Simulation summary

r²SCAN run on monoclinic LiDyP₄O₁₂ (space group C2/c) finished: phonon entropy Sph(50 K) = 18 J/(mol K), phonon entropy Sph(100 K) = 68 J/(mol K), phonon entropy Sph(200 K) = 178 J/(mol K), phonon entropy Sph(298 K) = 275 J/(mol K), phonon entropy Sph(600 K) = 509 J/(mol K), phonon entropy Sph(1000 K) = 715 J/(mol K)
PBEsol+DMFT run on rhombohedral RuPt₂AgAu₄ (space group R3̄m) finished: coefficient of the T-linear term in the electronic heat capacity = 50.936 mJ/(mol K²)
r²SCAN+U run on monoclinic CsCr(PO₄)₂ (space group C2/m) finished: energy above the convex hull = 99 meV per atom, N(EF) = 0.20 per eV per atom, band value of the electronic specific heat coefficient = 5.5 mJ/(mol K²), D_calc = 3.44 g/cm³
r²SCAN run on orthorhombic CaTm₂S₄ (space group Pnma) finished: isochoric molar heat capacity at 50 K = 41.3 J/(mol K), isochoric molar heat capacity at 100 K = 98.7 J/(mol K), isochoric molar heat capacity at 200 K = 147.7 J/(mol K), isochoric molar heat capacity at 298 K = 161.0 J/(mol K), isochoric molar heat capacity at 600 K = 171.5 J/(mol K), isochoric molar heat capacity at 1000 K = 173.6 J/(mol K)
r²SCAN run on NiTi2S4 (space group C2/m) finished: isochoric molar heat capacity at 50 K = 25.2 J/(mol K), isochoric molar heat capacity at 100 K = 79.1 J/(mol K), isochoric molar heat capacity at 200 K = 136.5 J/(mol K), isochoric molar heat capacity at 298 K = 155.4 J/(mol K), isochoric molar heat capacity at 600 K = 169.4 J/(mol K), isochoric molar heat capacity at 1000 K = 172.9 J/(mol K)
r²SCAN run on hexagonal Ba₃GaN₃ (space group P6₃/m) finished: isochoric molar heat capacity at 50 K = 55.3 J/(mol K), isochoric molar heat capacity at 100 K = 98.0 J/(mol K), isochoric molar heat capacity at 200 K = 137.2 J/(mol K), isochoric molar heat capacity at 298 K = 154.0 J/(mol K), isochoric molar heat capacity at 600 K = 168.7 J/(mol K), isochoric molar heat capacity at 1000 K = 172.2 J/(mol K)
r²SCAN run on orthorhombic Bi₃ScO₇ (space group C222₁) finished: energy above the convex hull = 91 meV per atom, cohesive energy Ec = 4.48 eV/atom, N(EF) = 0.07 per eV per atom, band value of the electronic specific heat coefficient = 1.8 mJ/(mol K²), D_calc = 8.35 g/cm³, formation energy with SOC = -1.552 eV/atom
PBEsol+DMFT run on CrIr3 (space group R-3m) finished: coefficient of the T-linear term in the electronic heat capacity = 17.776 mJ/(mol K²)
r²SCAN run on orthorhombic La₂Cu₃In (space group Fmmm) finished: energy above the convex hull = 87 meV per atom, cohesive energy Ec = 3.90 eV/atom, N(EF) = 0.91 per eV per atom, band value of the electronic specific heat coefficient = 12.84 mJ/(mol K²), D_calc = 6.95 g/cm³
PBEsol+DMFT run on VGe2 (space group I4/mmm), +5.4% shear strain between [001] and [110] finished: coefficient of the T-linear term in the electronic heat capacity = 3.750 mJ/(mol K²)
r²SCAN run on Cs2PdF6 (space group Fm-3m) finished: isochoric molar heat capacity at 50 K = 76.5 J/(mol K), isochoric molar heat capacity at 100 K = 121.5 J/(mol K), isochoric molar heat capacity at 200 K = 170.1 J/(mol K), isochoric molar heat capacity at 298 K = 192.6 J/(mol K), isochoric molar heat capacity at 600 K = 215.1 J/(mol K), isochoric molar heat capacity at 1000 K = 220.5 J/(mol K)
r²SCAN run on CePdTl (space group P-62m) finished: energy above the convex hull = 0.0 meV per atom, cohesive energy Ec = 4.08 eV/atom, N(EF) = 0.86 per eV per atom, band value of the electronic specific heat coefficient = 6.06 mJ/(mol K²), D_calc = 10.44 g/cm³, formation energy with SOC = -0.682 eV/atom
PBEsol+DMFT run on tetragonal Fe₅GaAl₄ (space group P4/mmm) finished: coefficient of the T-linear term in the electronic heat capacity = 56.49 mJ/(mol K²)
r²SCAN run on hexagonal LaZn₅ (space group P6/mmm) finished: energy above the convex hull = 1 meV per atom, cohesive energy Ec = 2.23 eV/atom, N(EF) = 0.34 per eV per atom, band value of the electronic specific heat coefficient = 4.86 mJ/(mol K²), D_calc = 7.22 g/cm³
r²SCAN run on tetragonal Pu₅Pb₃ (space group I4/mcm) finished: energy above the convex hull = 25 meV per atom, cohesive energy Ec = 3.53 eV/atom, N(EF) = 1.11 per eV per atom, band value of the electronic specific heat coefficient = 20.96 mJ/(mol K²), D_calc = 12.99 g/cm³, formation energy with SOC = -0.426 eV/atom
r²SCAN+rVV10 run on monoclinic CuReBr₆ (space group C2/m) finished: energy above the convex hull = 29 meV per atom, cohesive energy Ec = 3.00 eV/atom, N(EF) = 0.35 per eV per atom, band value of the electronic specific heat coefficient = 6.64 mJ/(mol K²), D_calc = 5.61 g/cm³, formation energy with SOC = -0.366 eV/atom
PBEsol+DMFT run on tetragonal HfTiSi (space group P4/nmm) finished: coefficient of the T-linear term in the electronic heat capacity = 7.314 mJ/(mol K²)
r²SCAN run on tetragonal ScMgIr₄Ga₂ (space group P4/mmm) finished: energy above the convex hull = 0.0 meV per atom, cohesive energy Ec = 5.69 eV/atom, N(EF) = 0.17 per eV per atom, band value of the electronic specific heat coefficient = 3.12 mJ/(mol K²), D_calc = 13.97 g/cm³, formation energy with SOC = -0.673 eV/atom
r²SCAN run on orthorhombic Ti₃IrN (space group Cmcm) finished: energy above the convex hull = 12 meV per atom, cohesive energy Ec = 6.49 eV/atom, N(EF) = 0.36 per eV per atom, band value of the electronic specific heat coefficient = 4.20 mJ/(mol K²), D_calc = 8.65 g/cm³, formation energy with SOC = -1.299 eV/atom
r²SCAN run on TiCuGaAl (space group Pmmm) finished: energy above the convex hull = 0.0 meV per atom, cohesive energy Ec = 4.17 eV/atom, N(EF) = 0.40 per eV per atom, band value of the electronic specific heat coefficient = 3.76 mJ/(mol K²), D_calc = 6.04 g/cm³
r²SCAN run on orthorhombic HfIr₆Al₅ (space group Immm) finished: energy above the convex hull = 40 meV per atom, cohesive energy Ec = 6.60 eV/atom, N(EF) = 0.24 per eV per atom, band value of the electronic specific heat coefficient = 6.8 mJ/(mol K²), D_calc = 14.31 g/cm³, formation energy with SOC = -0.988 eV/atom
r²SCAN run on rhombohedral Ba₃Ga(BO₃)₃ (space group R3̄) finished: isochoric molar heat capacity at 50 K = 53 J/(mol K), isochoric molar heat capacity at 100 K = 131 J/(mol K), isochoric molar heat capacity at 200 K = 222 J/(mol K), isochoric molar heat capacity at 298 K = 274 J/(mol K), isochoric molar heat capacity at 600 K = 347 J/(mol K), isochoric molar heat capacity at 1000 K = 378 J/(mol K)
r²SCAN+rVV10 run on monoclinic AgTe₂S (space group Cm) finished: energy above the convex hull = 85 meV per atom, cohesive energy Ec = 2.78 eV/atom, N(EF) = 0.32 per eV per atom, band value of the electronic specific heat coefficient = 3.04 mJ/(mol K²), D_calc = 6.34 g/cm³, formation energy with SOC = 0.035 eV/atom
r²SCAN run on tetragonal Mn₂FeAuN (space group P4/mmm) finished: energy above the convex hull = 27 meV per atom, cohesive energy Ec = 4.22 eV/atom, N(EF) = 0.32 per eV per atom, band value of the electronic specific heat coefficient = 3.75 mJ/(mol K²), D_calc = 10.01 g/cm³, formation energy with SOC = -0.370 eV/atom
PBEsol+DMFT run on tetragonal Ni₅Ag (space group P4/mmm) finished: coefficient of the T-linear term in the electronic heat capacity = 128.16 mJ/(mol K²)
r²SCAN run on tetragonal ScZr₂Ni₉ (space group P4/mmm) finished: energy above the convex hull = 26 meV per atom, cohesive energy Ec = 5.18 eV/atom, N(EF) = 0.35 per eV per atom, band value of the electronic specific heat coefficient = 9.8 mJ/(mol K²), D_calc = 8.27 g/cm³
r²SCAN run on orthorhombic FeNi₂ (space group Pnma) finished: energy above the convex hull = 20 meV per atom, cohesive energy Ec = 4.76 eV/atom, N(EF) = 0.55 per eV per atom, band value of the electronic specific heat coefficient = 3.90 mJ/(mol K²), D_calc = 8.70 g/cm³; vs expt.: FeNi2 (awaruite, Pm-3m): density 8.1 g/cm³ (natural mineral, specific gravity, minor Co, S and SiO2)
r²SCAN run on cubic Ti₈CN₇ (space group Fm3̄m) finished: phonon entropy Sph(50 K) = 3 J/(mol K), phonon entropy Sph(100 K) = 32 J/(mol K), phonon entropy Sph(200 K) = 131 J/(mol K), phonon entropy Sph(298 K) = 232 J/(mol K), phonon entropy Sph(600 K) = 466 J/(mol K), phonon entropy Sph(1000 K) = 659 J/(mol K)
PBEsol, harmonic, at constant volume run on IrGe (space group Pnma), element: Ge finished: PBEsol harmonic phonon heat capacity CV at 298 K = 47.2 J/(mol K)
r²SCAN run on rhombohedral Ni₂CuSn₄ (space group R3̄m) finished: energy above the convex hull = 13 meV per atom, cohesive energy Ec = 3.87 eV/atom, N(EF) = 0.33 per eV per atom, band value of the electronic specific heat coefficient = 5.46 mJ/(mol K²), D_calc = 8.35 g/cm³, formation energy with SOC = -0.115 eV/atom
PBEsol+DMFT at 600 K, paramagnetic run on orthorhombic CaVO₃ (space group Pnma) finished: mass enhancement m*/m from DFT+DMFT = 1.99, Sommerfeld coefficient γ per formula unit from DMFT = 12.7 mJ/(mol K²), largest equal-time local moment along one axis in DMFT = 1.58 μB, largest PM-state long-lived site magnetic moment along one axis calculated with DMFT = 0.55 μB, Eg (DMFT, paramagnetic) = 0.0 eV; vs expt.: Sommerfeld coefficient 9.25 mJ/(mol K²) (below 20 K, by heat-pulse calorimetry, on a polycrystal)
r²SCAN run on tetragonal Sr₅MgGa₄ (space group P4/mmm) finished: energy above the convex hull = 103 meV per atom, cohesive energy Ec = 2.53 eV/atom, N(EF) = 0.58 per eV per atom, band value of the electronic specific heat coefficient = 13.8 mJ/(mol K²), D_calc = 4.02 g/cm³